Computed values

DFT (r2SCAN) gives Ca3N2 (P-3m1) a heat of formation of -0.87 eV atom⁻¹. In experiments on Ca3N2 (Ia-3), the formation enthalpy is -108.2 kcal/mol (298 K).
r²SCAN+rVV10 gives αII-VO₅P a ρ of 3.51 g/cm³, a formation energy ΔEcp relative to the most competing phases of -89 meV/atom and an E_coh of 5.72 eV atom⁻¹.
r²SCAN+rVV10 predicts that ZrSiTe (P4/nmm, tetragonal) has a V/N of 22.3 Å3/atom. When it is measured, the volume is 21.66 Å³/atom (295 K, diffraction).
DFT (PBEsol) gives ZnSiN2 (R3m) (-3% biaxial strain in the (0001) plane) a V/N of 10.0 Å3/atom.